Within r2SCAN, Pd2AuIn3 in P-3m1, no. 164 is found to have a lowest optical phonon at the zone centre (negative if imaginary) of 45.71 cm⁻¹.
Within r2SCAN, LaMnCoC2 in I-4m2 is found to have a density of 7.32 g/cm³.
Zr2FeZn3 in R-3m, no. 166 was studied in r2SCAN, where its width of hyperbolic range equals 0.00 eV and its mean interband ε2 from 800 to 2500 nm equals 37.
Within r2SCAN, Y4PuSe5 in Immm, no. 71 is found to have a states at the Fermi level of 0.54 per eV per atom.
AlSbO4 in Cmmm was studied in r2SCAN, where its highest phonon frequency equals 846 cm-1, its highest longitudinal phonon frequency at gamma equals 842 cm-1, its mean phonon frequency equals 450 cm-1, its Debye temperature of the mean phonon frequency equals 864 K, its widest phonon gap equals 0 cm-1 and its zero point energy equals 83.7 meV/atom.
pseudowollastonite-type SrGeO3 was studied in HSE06, where its computed least direct gap equals 5.34 eV and its computed band gap with spin-orbit coupling equals 5.28 eV. When SrGeO3 (C2/c) is measured, the band gap is 5.2 eV (optical transmission). When SrGeO3 (cubic perovskite, Pm-3m) is measured, the smallest direct gap is 3.5 eV.
Within r2SCAN, HgCdSi2As4 in I-4, no. 82 is found to have a binding energy of a hydrogen-like donor of 2.2 meV, an orbital radius of a hydrogen-like donor of 182.3 Å and a static permittivity that screens a point charge of 17.7.
Within r2SCAN, La5NS4 in R-3m is found to have a daylight through a 10 nm film of 82 %, a width of hyperbolic range of 0.00 eV and a mean interband ε2 from 800 to 2500 nm of 5.8.
Within r²SCAN+rVV10, CuN2F2 in C2/m, no. 12 is found to have a mean Bader charge (Cu) of 1.39 e, a mean Bader charge (N) of 0.00 e and a mean Bader charge (F) of -0.70 e.
Within r²SCAN+rVV10, the (11-21) surface of NaSbTe2 in P-3m1 is found to have a surface energy of 0.4 J/m2.
W3Ni in Pm-3n, no. 223 was studied in RPA@r²SCAN (remark: doubtful: it includes the strain energy of another functional's geometry), where its energy of formation equals 0.2 eV/atom.
LiO2Br in P42/ncm was studied in SevenNet-l3i5+D3(BJ) (machine-learned potential), where its lowest optical phonon at the zone centre (negative if imaginary) equals 72.97 cm⁻¹.
Within r2SCAN, the 193Ir Mössbauer effect in NbIr2Cu in I4/mmm, no. 139 is found to have an isomer shift against Ir metal (Ir) of 0.73 mm/s.
Cu3AsS4 in Pm, no. 6 was studied in r²SCAN-L, where its density of states within about 0.2 eV of the Fermi level equals 0.449 states/eV per atom.
IrO2F in Cc, no. 9 (at T = 300 K) was studied in r2SCAN (remark: metallic, and in good metals electrons carry most of the heat; the lattice part leaves out scattering by electrons, so may be too high), where its lattice thermal conductivity within one 100 nm grain (a) equals 11 W/(m K), its lattice thermal conductivity within one 100 nm grain (b) equals 11 W/(m K) and its lattice thermal conductivity within one 100 nm grain (c) equals 14 W/(m K).
Within r²SCAN+rVV10, corrected for spin-orbit coupling, half-Heusler HfNiSn in F-43m, no. 216 is found to have an energy of formation of -0.7 eV/atom.
Within r2SCAN, ZrTiRh2Bi2 in Pm, no. 6 is found to have an electron density of states mass of 2.2 m_e, an effective density of conduction states at 300 K of 8.3e+19 per cm³, a distance to the next conduction band of 0.00 eV, a hole mass of 0.72 m_e, a hole density of states mass of 2.0 m_e and an effective density of valence states at 300 K of 6.9e+19 per cm³.
TlLuS2 in R-3m, no. 166 was studied in r²SCAN + spin-orbit coupling, where its undoped conductivity over relaxation time (900 K) equals 0.0030 ×10¹⁸ per Ω m s.
Within r2SCAN, K2NiP2 in Cmcm, no. 63 is found to have a distance to the next valence band of 0.68 eV.
Within HSE06, RhAl3 in Cmcm, no. 63 is found to have a lowest optical phonon at the zone centre (negative if imaginary) of 122.1 cm⁻¹.
Within HSE06 + spin-orbit coupling, holes in the valence band of K2O2 in Cmce, no. 64 (remark: The holes are so heavy that they may hop rather than move in bands, which the calculation assumes) is found to have a Seebeck coefficient at 600 K (doping 1e+18 per cm³) of 849 μV/K, a Seebeck coefficient at 600 K (doping 1e+19 per cm³) of 651 μV/K, a Seebeck coefficient at 600 K (doping 1e+20 per cm³) of 453 μV/K and a Seebeck coefficient at 600 K (doping 1e+21 per cm³) of 262 μV/K.
Within r2SCAN, HfBeSi in P6_3/mmc, no. 194 (remark: without LO-TO splitting) is found to have a top optical phonon of 692 cm-1.
Mn4Ta2O9 in P-3c1 was studied in HSE06, where its computed band gap equals 4.0 eV. In experiments on Mn4Ta2O9 (P-3c1), the band gap is 3.5 eV (powder, UV-vis diffuse reflectance).
Within r2SCAN, Pd4AgAu3 in P2/m, no. 10 is found to have a nearest neighbours (Pd–Pd) of 2.75 Å, a nearest neighbours (Pd–Au) of 2.80 Å and a nearest neighbours (Ag–Au) of 2.84 Å.
Within r²SCAN+U, Cu2GeO4 in P4/nmm, no. 129 is found to have an energy of formation of -1.2 eV/atom.
Within HSE06 + spin-orbit coupling, Al0.5Ga0.5N/In0.0625Al0.375Ga0.5625N on GaN(0001) (remark: this method failed a lab check: barrier for holes) is found to have a hole barrier from the first layer into the second of -0.130 eV.
Within HISS, SrGeBr6 in Fm-3m, no. 225 is found to have a mean electron mass of 0.35 m_e.
Within HISS, CaGa4 in Fmmm is found to have a density of states within about 0.4 eV of the Fermi level of 0.168 states/eV per atom.
Ca2MgPt2 (011) in Immm, no. 71 (outermost layer Ca, subsurface Pt) was studied in r2SCAN, where its surface energy equals 1.0 J/m2.
Pr3RuO7 in Amm2, no. 38 was studied in r2SCAN, where its shear modulus equals 58.2 GPa, its Young's modulus equals 149 GPa, its Poisson ratio equals 0.28, its density equals 6.71 g/cm³, its hydrostatic bulk modulus equals 90.3 GPa and its universal anisotropy index equals 1.7.
Ru5PtAl6 in Immm, no. 71 was studied in r2SCAN, where its states at the Fermi level per eV per atom of its element (Ru 4d) equals 1.24, its states at the Fermi level per eV per atom of its element (Pt 5d) equals 0.26 and its states at the Fermi level per eV per atom of its element (Al 3p) equals 0.14.
Cs2SiSe2S in C2/m, no. 12 was studied in r²SCAN+rVV10, where its energy above hull equals 0.0 meV/atom, its cohesive energy equals 3.72 eV/atom and its density equals 3.80 g/cm³.